Calculated properties

MgCd2Te3 in P3m1 was studied in SCAN, where its V/N equals 34.4 Å3/atom.

monoclinic Si4B2O11 in C2 was studied in r²SCAN+rVV10, where its V/N equals 13.2 Å3/atom.

YIr2P2 in I4/mmm was studied in DFT-PBE, where its V/N equals 15.8 Å3/atom.

Within DFT-PBE, hexagonal SrZnSn in P63/mmc is found to have a V/N of 28.7 Å3/atom.

cubic ordered CsMg0.5Hg0.5F3 in Fm-3m was studied in PBE0, where its V/N equals 16.8 Å3/atom.

tetragonal Sc5Si3 in I4/mcm was studied in DFT-PBE, where its V/N equals 19.6 Å3/atom.

fluorite-type CoSi2 (+3% uniaxial deformation along [110]) was studied in MACE-MPA-0 (machine-learned potential), where its V/N equals 13.1 Å3/atom. Experiment gives unstrained CoSi2 (Fm-3m) a volume of 12.87 Å³/atom (diffraction).

Within BLYP+D3, monoclinic GaAl2PSb2 in Cm is found to have a V/N of 27.3 Å3/atom.

zinc-blende CdS in F-43m was studied in PET-MAD-S 1.6 (machine-learned potential), where its V/N equals 25.4 Å3/atom. Experimentally, CdS (F-43m) has a volume of 24.81 Å³/atom (diffraction).

Within DFT-r2SCAN, body-centered cubic Rb (at p = 6 GPa) is found to have a V/N of 48.1 Å3/atom. Measurements on Rb (Im-3m) at ambient pressure find a volume of 88.23 Å³/atom (77 K, diffraction).

Within PET-OMAD-S (machine-learned potential), cubic NaSbF6 in Fm-3m (at p = 1.5 GPa) is found to have a V/N of 17.7 Å3/atom. When NaSbF6 (Fm-3m) at ambient pressure is measured, the volume is 17.13 Å³/atom (diffraction).

Within DFT-r2SCAN, LiIn(TeO3)2 in P3 is found to have a V/N of 15.6 Å3/atom.

Within DFT-r2SCAN, Co4Zn in P41212 is found to have a V/N of 11.4 Å3/atom.

tetragonal ordered Sc0.5In0.5N in I-42d was studied in rev-vdW-DF2, where its V/N equals 15.3 Å3/atom.

Within vdW-DF-cx, rocksalt HfC in Fm-3m is found to have a V/N of 12.3 Å3/atom.

hexagonal ZnW3N6 in P63/mmc was studied in DFT-r2SCAN, where its V/N equals 9.6 Å3/atom.